First-principles data

DFT-HSE06 predicts that potassium tantalum oxide (KTaO3) in Pm-3m, No. 221 has a calculated energy gap of 3.58 eV. Measurements on it find a band gap of 3.6 eV (powder, diffuse reflectance absorption spectroscopy).
DFT-r2SCAN predicts that Sr3ScRhO6 in R-3c, No. 167 has a calculated energy gap of 2.76 eV.
DFT-HSE06 predicts that Eu(OH)F in C2/m, No. 12 has a calculated energy gap of 1.84 eV.
DFT-HSE06 gives beta-divanadium nitride a calculated energy gap of 0.00 eV.
DFT-r2SCAN predicts that Y2FeNi in Amm2 has a calculated energy gap of 0.00 eV.
DFT (LDA) predicts that Cs2HfCl4Br2 in I4/mmm, No. 139 has a calculated energy gap of 3.36 eV.
r2SCAN+rVV10 predicts that BeAl2SiN4 in Pc, No. 7 has a calculated energy gap of 5.70 eV.
DFT (LDA) predicts that Ag2GeTe3 in Cm, No. 8 has a calculated energy gap of 0.00 eV. Experimentally, Ag2GeTe3 (phase not stated) has a band gap of 0.25 eV (thermal gap, transport).
DFT-HSE06 predicts that AgCo7Ge8Te8 in P1 has a calculated energy gap of 0.00 eV.
revM11 predicts that CdGeAl2O5 in P3m1, No. 156 has a calculated energy gap of 7.34 eV.
r2SCAN+U gives double perovskite Ca2MnReO6 a calculated energy gap of 0.00 eV.
r2SCAN+D4 predicts that RbSc(SeO3)2 in P63mc has a calculated energy gap of 4.70 eV. Experiment gives it an optical gap of 4.9 eV (298 K, UV-vis diffuse reflectance).
DFT-PBEsol gives the (010) face of Y2ZnSn in P2_1/m, No. 11 (6.3 Å thin film) a calculated energy gap of 0.00 eV.
WC gives Sc6Se5 in C2/m, No. 12 a calculated energy gap of 0.00 eV.
DFT-r2SCAN gives ErNiAl4 in Cmcm (remark: 4f levels left out) a calculated energy gap of 0.00 eV.
DFT-r2SCAN gives Cs2ScU3O12 in R-3m, No. 166 a calculated energy gap of 0.00 eV.
DFT-HSE06 gives C8H7IO in Cc, No. 9 a calculated energy gap of 3.78 eV.
DD-PBE0 predicts that ordered Ga0.6Al0.4N in Imm2, No. 44 has a calculated energy gap of 4.22 eV. Experiment gives Ga0.6Al0.4N (alloy, wurtzite, P63mc) a band gap of 4.22 eV (film, 295 K, optical transmission).
DFT-HSE06 gives MnRh2O4 in Fd-3m a calculated energy gap of 2.72 eV.
DFT-HSE06 gives Cu2HgSiS4 in Pc (+3% shear strain between [001] and [010]) a calculated energy gap of 1.95 eV.
AM05 predicts that the (11-20) face of MgHfSn2 in R-3m, No. 166 (8.3 Å thin film) has a calculated energy gap of 0.00 eV.
DFT-HSE06 gives Yb2ZnS4 in Pnma, No. 62 a calculated energy gap of 1.79 eV. In experiments on Yb2ZnS4 (Pnma), the band gap is 2.5 eV (olivine type).
DFT-HSE06 gives BiNbNiSe3 in P2_1/m, No. 11 a calculated energy gap of 0.00 eV.
G0W0 with spin-orbit coupling predicts that strontium hexafluorogermanate (SrGeF6) in R-3, No. 148 has a calculated energy gap of 10.98 eV.